Calculated properties

AlB2-type TaB2 (space group P6/mmm) was studied in HSE06, where its V/N equals 9 Å^3/atom. As measured, it has a volume of 8.90 Å³/atom (diffraction).
Mg2SrBa2 (space group #65) was studied in r2SCAN, where its V/N equals 45 Å^3/atom.
MgTa2Mn (space group I4/mmm) was studied in r2SCAN, where its V/N equals 17 Å^3/atom.
Within PBEsol, AuAgRb2Te2 (space group #187) is found to have a V/N of 33 Å^3/atom.
Within r2SCAN+U, NaMo2P3O12 (space group #5) is found to have a V/N of 13 Å^3/atom. Experiment gives NaMo2P3O12 (R-3c) a volume of 13.14 Å³/atom (diffraction).
Within r2SCAN, Al7Tl3S12 (space group #4) is found to have a V/N of 25 Å^3/atom.
C10H14CoN4O8 (space group #2) was studied in r2SCAN+rVV10, where its V/N equals 9 Å^3/atom. Measurements on it find a volume of 9.49 Å³/atom (100 K, diffraction).
Ag2AuI4 (space group P-42m) was studied in r2SCAN+rVV10, where its V/N equals 34 Å^3/atom.
Ni8CuAg (space group P4/m) was studied in r2SCAN, where its V/N equals 11 Å^3/atom.
SnPtLa (space group #187) was studied in r2SCAN, where its V/N equals 25 Å^3/atom. As measured, SnPtLa (Pnma) has a volume of 23.63 Å³/atom (diffraction).
Within r2SCAN, Zn5Ag4Mg (space group #123) is found to have a V/N of 16 Å^3/atom.
Within r2SCAN, Ti2HfN2 (space group #166) is found to have a V/N of 12 Å^3/atom.
Within r2SCAN+U, Np3RhTl2O12 (space group #1) is found to have a V/N of 18 Å^3/atom.
ScCeBr6 (space group #162) was studied in r2SCAN+rVV10, where its V/N equals 35 Å^3/atom.
MoZn2YO6 (space group #12) was studied in r2SCAN, where its V/N equals 13 Å^3/atom.
GaHg2CsSe4 (space group #23) was studied in LDA, where its V/N equals 30 Å^3/atom.
Li2AgAsS4 (space group I-42m) (+4.5% biaxial strain in the (100) plane) was studied in r2SCAN, where its V/N equals 22 Å^3/atom.
metanatrolite (Al2Na2Si3O10) (space group #5) was studied in r2SCAN, where its V/N equals 12 Å^3/atom. As measured, it has a volume of 12.96 Å³/atom (diffraction).
Cd5Mg2Se7 (space group #160) was studied in r2SCAN, where its V/N equals 28 Å^3/atom.
BaAl2Si2O8 (space group P-3) was studied in r2SCAN, where its V/N equals 15 Å^3/atom. Measurements on BaAl2Si2O8 (P21/c) find a volume of 14.35 Å³/atom (diffraction).
Ga2NiSe4 (space group #164) was studied in r2SCAN+rVV10, where its V/N equals 23 Å^3/atom.
Within r2SCAN+U, V2MnBaLi2O8 (space group #147) is found to have a V/N of 12 Å^3/atom. Measurements on it find a volume of 12.64 Å³/atom (293 K, diffraction).
Within HSE06, PbSi7C2Ge6 (space group #44) (uniaxial strain ∥ [001]: +0.8%) is found to have a V/N of 19 Å^3/atom.
MnSeO4 (space group #63) was studied in r2SCAN+U, where its V/N equals 13 Å^3/atom. In the lab, MnSeO4 (Pnma) shows a volume of 13.39 Å³/atom (diffraction).